Ag3HfF8 in Pm-3m
functional: r2SCAN
log moment slope with log volume: 0.06
hydrostatic bulk modulus: 92.7 GPa

FeGa4Al in I4/mcm
functional: r2SCAN
log moment slope with log volume: 1.71
hydrostatic bulk modulus: 87.7 GPa

CuPdO3 in Cmmm
functional: r2SCAN
log moment slope with log volume: 0.18
hydrostatic bulk modulus: 200 GPa

Ni5V(PO4)6 in R3
functional: r2SCAN+U
log moment slope with log volume: 0.48
hydrostatic bulk modulus: 111 GPa

V4FeGaC2 in P-6m2
functional: r2SCAN
log moment slope with log volume: 1.72
hydrostatic bulk modulus: 183 GPa

Co5Pt in Amm2
functional: r2SCAN
log moment slope with log volume: 0.47
hydrostatic bulk modulus: 227 GPa

Ca3MoN3 in P63/m
functional: r2SCAN
log moment slope with log volume: 2.93
hydrostatic bulk modulus: 50.8 GPa

Sc8Fe2Au in C2/m
functional: r2SCAN
log moment slope with log volume: 1.98
hydrostatic bulk modulus: 65.2 GPa

V7Al in R-3m
functional: r2SCAN
log moment slope with log volume: 16.5
hydrostatic bulk modulus: 128 GPa

Fe3Al in Immm
functional: r2SCAN
log moment slope with log volume: 0.63
hydrostatic bulk modulus: 155 GPa
measured: Fe3Al (Fm-3m): bulk modulus 147 GPa (sound velocities)

CoNb2S6 in P-1
functional: r2SCAN+rVV10
log moment slope with log volume: -0.15
hydrostatic bulk modulus: 32.2 GPa

Ta3VW2 in P4/mmm
functional: r2SCAN
log moment slope with log volume: 5.57
hydrostatic bulk modulus: 197 GPa

Sr8MnFe7O24 in Pm-3m
functional: r2SCAN+U
log moment slope with log volume: 0.34
hydrostatic bulk modulus: 163 GPa

Sc5MgIn4 in Pmmm
functional: r2SCAN
log moment slope with log volume: 0.87
hydrostatic bulk modulus: 67.1 GPa

V12CrGa3 in Pmmm
functional: r2SCAN
log moment slope with log volume: 4.17
hydrostatic bulk modulus: 172 GPa

CeAu2In in Fm-3m
functional: r2SCAN
log moment slope with log volume: 0.75
hydrostatic bulk modulus: 84.6 GPa